First-principles data

* L10 NiPt [P4/mmm]: r²SCAN+rVV10 largest atomic magnetic moment 0.95 Bohr magnetons, magnetization 0.57 T, abs(P(E_F)) 61 %, E(lowest non-FM order) − E(FM) 38 meV per magnetic atom [measured: Ni0.5Pt0.5 (alloy, Fm-3m): ordered moment = 0.28 μB (for Ni, magnetic diffuse neutron scattering); NiPt (disordered, Fm-3m): saturation moment per atom = 0.25 μB (disordered, vibrating sample magnetometer)]
* C14H6CrO6S [P-1, no. 2]: HSE06 hybrid DFT theoretical minimum direct band gap 2.26 eV, theoretical band gap including spin-orbit coupling 2.25 eV
* W4GaC2As [P-6m2]: SOGGA volume per atom 13 Å³ per atom
* Ag2CuVTe4 [P-42m, no. 111]: r²SCAN+rVV10 electron DOS effective mass 5.5 mₑ, effective density of states in the conduction band at 300 K 3.2e+20 cm^-3, splitting between the lowest and second-lowest conduction bands 0.03 eV, effective mass of holes 0.56 mₑ, hole density-of-states effective mass 0.80 mₑ, N_v at 300 K 1.8e+19 cm^-3
* CaAt2 [P-3m1, no. 164]: rev-vdW-DF2 CBM effective mass 0.19 mₑ
* Fr(O2)4 [Immm, no. 71]: r2SCAN meta-GGA nearest-neighbour spacing d(O–O) 1.22 Å, nearest-neighbour bond length d(Fr–O) 3.35 Å
* Ru3Pt2PdNi6 [Pmm2, no. 25]: SevenNet-l3i5 (machine-learned potential) lowest zone-center optical phonon frequency (negative if imaginary) 59.99 cm-1
* Rh2CrSi [I4/mmm, no. 139]: r2SCAN meta-GGA bulk resistivity times mean free path along the axis where the product is largest 30.0 ×10⁻¹⁶ Ω m²